Computed values

Q: What does r2SCAN meta-GGA give for TiSn7O16 (space group Immm)?
A: The high-frequency edge of the phonon DOS is 776 1/cm, the phonon band centre is 384 1/cm, the Debye temperature from the mean phonon frequency is 737 K, the width of the largest phonon bandgap is 7 1/cm, the ZPVE is 71.5 meV atom⁻¹ and the cV(298 K) is 0.390 J g⁻¹ K⁻¹.

As measured, Mg3N2 (Ia-3) has a linear thermal expansion coefficient of 11.4 10⁻⁶/K (film, 100 nm, 300 to 900 K, X-ray diffraction).
Task: estimate the r2SCAN meta-GGA result for trimagnesium dinitride (space group Ia3̄).
Answer: directionally averaged linear thermal expansion coefficient αL at 100 K 2.0 ppm/K, directionally averaged linear thermal expansion coefficient αL at 200 K 6.3 ppm/K, directionally averaged linear thermal expansion coefficient αL at 300 K 8.7 ppm/K, directionally averaged linear thermal expansion coefficient αL at 400 K 9.9 ppm/K, directionally averaged linear thermal expansion coefficient αL at 500 K 10.6 ppm/K and directionally averaged linear thermal expansion coefficient αL at 700 K 11.2 ppm/K

Q: What does r2SCAN meta-GGA give for CaTaGe (space group P4/nmm)?
A: The first-neighbor distance r(Ta–Ge) is 2.76 Å and the first-neighbor distance r(Ca–Ge) is 3.00 Å.

Task: estimate the r²SCAN+rVV10 result for C18H16FN (space group P-1).
Answer: formation energy relative to the convex hull 201 meV atom⁻¹, cohesive energy of the solid 5.12 eV per atom and ρ_calc 1.40 g/cc

Q: What does r²SCAN+D3(BJ) give for Ta₂NbMoS₈ (space group Pmm2)?
A: The ρ_calc is 5.826 g/cc, the average nearest-neighbor distance is 2.440 Å, the lattice parameter a is 3.290 Å, the b is 12.24 Å, the lattice parameter c is 5.714 Å and the average distance from the Mo site to its 6 nearest neighbors is 2.426 Å.

Q: What does r2SCAN meta-GGA give for the (100) surface of ordered BaZr₀.₅Ti₀.₅O₃ (space group Fm3̄m) (top layer ZrTiO₄, then Ba₂O₂, from the bulk band edges)?
A: The surface ionization energy is 6.34 eV.

Task: estimate the HSE06 hybrid DFT result for RhCu₂Ag₂ (space group C2/m).
Answer: formation energy per atom 0.14 eV per atom

Task: estimate the r²SCAN+U result for MnZr₂TaO₈ (space group C2/m) (at 300 K).
Answer: phononic part of the thermal conductivity 7.2 W/m·K, lattice thermal conductivity κ_pure of isotopically pure material 7.3 W/m·K, lattice thermal conductivity at a grain size of 100 nm 5.3 W/m·K, lattice thermal diffusivity 2.7 mm²/s, isochoric heat capacity per unit volume 2.65 MJ/(m³ K) and anharmonic phonon line width in % of frequency (heat-capacity-weighted average) 2.8

Q: What does r2SCAN meta-GGA give for magnesium fluorozirconate (space group Fm3̄m)?
A: The V/N is 15.8 Å3/atom.

Task: estimate the r2SCAN meta-GGA result for the (111) surface of Ba₂OsH₆ (space group Fm3̄m) (9.2 Å film).
Answer: surface electron affinity 0.66 eV

Q: What does r2SCAN meta-GGA give for Sc₂Ti₄In₃C₃ (space group C2/c)?
A: The occupation n_5p per In atom is 2.4, the centroid of the occupied In 5p PDOS (EF = 0) is -2.67 eV, the occupation n_2p per C atom is 3.4 and the centroid of the occupied C 2p PDOS (EF = 0) is -3.06 eV.

Q: What does r²SCAN+D3(BJ) give for VSn3Se8 (space group P-3m1)?
A: The magnetic moment per atom is 0.10 μ_B/atom.

Q: What does r²SCAN+rVV10 give for the (001) surface of anorpiment (arsenious sulfide) (space group P1̄) (top layer S, then As, S, As, S and S)?
A: The surface energy σ is 0.15 J m⁻².

Q: What does r²SCAN with HSE06 band edges give for antisite Ta on the Mg sublattice in magnesium ditantalate (space group P4₂/mnm) (remark: further charges may be stable)?
A: The emission linewidth at 300 K for hole capture by the +2 charge state is 0.72 eV.

Task: estimate the r²SCAN+U result for In₂VO₅ (space group Pnma) (remark: without LO-TO splitting).
Answer: highest-frequency Γ mode without LO–TO splitting 795 1/cm

Q: What does r2SCAN meta-GGA give for Sc3Sb2Se (space group Immm)?
A: The DOS at EF is 0.37 per eV per atom.

Task: estimate the r²SCAN+rVV10 result for melt-quenched amorphous In₀.₄₃Zn₀.₃₉Sn₀.₁₈O₁.₄ (remark: a learned potential made the glass).
Answer: density d 6.41 g/cc

Task: estimate the LAK result for Ba₂₀Ca₂₀Mg₁₉Si₃P₃₈ (space group Cm) (no spin).
Answer: ρ_calc 3.26 g/cc

Task: estimate the HSE06 + SOC result for electrons in Cs2PdF6 (space group Fm-3m).
Answer: thermopower at 900 K for a doping level of 1e+18 cm⁻³ -813 μV/K, thermopower at 900 K for a doping level of 1e+19 cm⁻³ -615 μV/K, thermopower at 900 K for a doping level of 1e+20 cm⁻³ -416 μV/K and thermopower at 900 K for a doping level of 1e+21 cm⁻³ -216 μV/K

Task: estimate the PET-OMat-S+D3(BJ) (machine-learned potential) result for auric fluoride (space group C2/m).
Answer: V/N 16.4 Å3/atom

Task: estimate the r²SCAN+rVV10 result for Ge₂Se₃ (space group R3̄m).
Answer: formation energy per atom -0.20 eV per atom

Q: What does r2SCAN meta-GGA give for Ba₂EuRuO₆ (space group C2/m)?
A: The formation energy per atom is -2.55 eV per atom.

Q: What does derived from displacements and Berry phases for the dielectric response (r²SCAN+U) give for manganese(II) metasilicate clinopyroxene?
A: The frequency of the softest polar mode is 128 1/cm.

Q: What does r2SCAN meta-GGA give for Y₄Ir₃Cu (space group P4/mmm)?
A: The V/N is 20.1 Å3/atom.

Task: estimate the DFT (PBEsol) result for ZrRhAs (space group F-43m) (remark: without LO-TO splitting).
Answer: highest-frequency Γ mode without LO–TO splitting 227 1/cm

Q: What does r²SCAN with HSE06 band edges give for PtAl₂/Ge(001) (remark: this method failed its lab check)?
A: The electron injection barrier is 0.63 eV and the hole injection barrier is 0.02 eV.

Task: estimate the r²SCAN+U result for SrCaNiF₆ (space group P3̄1c).
Answer: B/G 2.69, longitudinal elastic wave velocity (vl) 5.26 km/s, shear-wave speed cs 2.62 km/s, average acoustic velocity 2.94 km/s, Debye temperature 353 K and minimum lattice thermal conductivity κ_min 0.95 W/m·K

Task: estimate the HSE06 hybrid DFT result for MgAl₂Se₂S₂ (space group R3̄m).
Answer: calculated 1L band gap 3.40 eV

Task: estimate the SCAN+rVV10 result for AuAg₂SnBi (space group P3m1) (on the lattice of AuIn2SnBi).
Answer: average DOS within approximately ±0.2 eV of the Fermi level 0.446 states/eV per atom

Task: estimate the the Boltzmann equation for a metal (on r²SCAN's electron-phonon coupling, with PBEsol's spin-orbit correction) result for Rb₃Au₃Zn₄ (space group P3̄m1) (spin-orbit: if heavy).
Answer: phonon contribution to the electrical resistivity at 300 K at the r2SCAN level, with any spin-orbit coupling (SOC) correction included 28.26 μΩ·cm, minimum eigenvalue of the electron-phonon resistivity tensor ρe-ph at 300 K 18.92 μΩ·cm, ratio of the largest to the smallest principal resistivity 118.28, electron mean free path λ at 300 K (r2SCAN, with any SOC correction) 9.1 nm, r2SCAN Drude scattering time τ of electrons at 300 K, including any SOC correction 9.3 fs and electrical resistivity of a square nanowire 8 nm wide at 300 K (r2SCAN, with any SOC correction) 30.6 μΩ·cm

Q: What does r2SCAN meta-GGA give for Mg2AsN3 (space group Cmc21) (at 300 K)?
A: The 50% thermal conductivity accumulation frequency is 98 1/cm and the 90% thermal conductivity accumulation frequency is 248 1/cm.

Task: estimate the r²SCAN+rVV10 result for SrCaCdBr6 (space group P-31c).
Answer: n-type DOS effective mass 0.47 mₑ, effective density of states for electrons at T = 300 K 8.2e+18 cm⁻³, energy separation between the two lowest conduction bands 0.36 eV, hole mass 3.6 mₑ, mh* (DOS) 6.6 mₑ and Nv at 300 K 4.3e+20 cm⁻³